Computed values

ordered Mg$_{0.25}$Cd$_{0.75}$O in P$\bar{4}$3m, cubic, +1.5% axial strain along [110] at fixed cross-section; r2SCAN meta-GGA (remark: without LO-TO splitting); highest Γ-point phonon frequency: 494 cm^-1
BiFeO$_{4}$ in I4$_{1}$md, tetragonal; r²SCAN+U (remark: without LO-TO splitting); highest Γ-point phonon frequency: 683 cm^-1
cubic perovskite CdCsF3; r2SCAN meta-GGA (remark: without LO-TO splitting); highest Γ-point phonon frequency: 375 cm^-1
Zr$_{3}$NbN$_{4}$ in Pm$\bar{3}$m, cubic; PET-OMAD-S (machine-learned potential) (remark: without LO-TO splitting); highest Γ-point phonon frequency: 502 cm^-1
BaAg$_{2}$Si$_{2}$ in I4/mmm, tetragonal, under biaxial strain of +2% in the (110) plane; PET-OMat-S (machine-learned potential) (remark: without LO-TO splitting); highest Γ-point phonon frequency: 325 cm^-1
La$_{2}$(SO$_{4}$)$_{3}$ in C2/c, monoclinic; r2SCAN meta-GGA (remark: without LO-TO splitting); highest Γ-point phonon frequency: 1277 cm^-1
BaSb$_{2}$Xe$_{5}$F$_{22}$ in Fmmm, orthorhombic; r2SCAN meta-GGA (remark: without LO-TO splitting); highest Γ-point phonon frequency: 652 cm^-1
Ba3P2S8 in R-3m; r²SCAN+rVV10 (remark: has imaginary modes; without LO-TO splitting); highest Γ-point phonon frequency: 571 cm^-1
Li$_{5}$Ni$_{5}$Sn$_{2}$O$_{12}$ in C2, monoclinic; r²SCAN+U (remark: without LO-TO splitting); highest Γ-point phonon frequency: 632 cm^-1
ScInPo$_{2}$ in P$\bar{3}$m1, trigonal; WC (remark: without LO-TO splitting); highest Γ-point phonon frequency: 226 cm^-1
C$_{2}$H$_{6}$O$_{6}$ in P2$_{1}$/c, monoclinic, P = 3 GPa; HSE06+D3 (remark: without LO-TO splitting); highest Γ-point phonon frequency: 3184 cm^-1; vs experimental value: C2H6O6 (P21/c) at ambient pressure: highest zone-centre phonon = 3498 cm⁻¹ (295 K, polarized infrared reflectance)
Li$_{2}$UMo$_{2}$O$_{10}$ in P$\bar{1}$, triclinic; r2SCAN meta-GGA (remark: without LO-TO splitting); highest Γ-point phonon frequency: 951 cm^-1
Ti$_{2}$Pt$_{2}$Ni$_{2}$InAl in P$\bar{4}$m2, tetragonal, P = 9 GPa; MACE-MPA-0 (machine-learned potential) (remark: without LO-TO splitting); highest Γ-point phonon frequency: 351 cm^-1
BaZn$_{3}$(CO$_{3}$)$_{4}$ in R32, rhombohedral; r2SCAN meta-GGA (remark: has imaginary modes; without LO-TO splitting); highest Γ-point phonon frequency: 1522 cm^-1
CsBaVO4 in Pnma; r2SCAN meta-GGA (remark: has imaginary modes; without LO-TO splitting); highest Γ-point phonon frequency: 864 cm^-1
K2NiF4-type Ba$_{2}$PbO$_{4}$; DFT (PBEsol) (remark: without LO-TO splitting); highest Γ-point phonon frequency: 557 cm^-1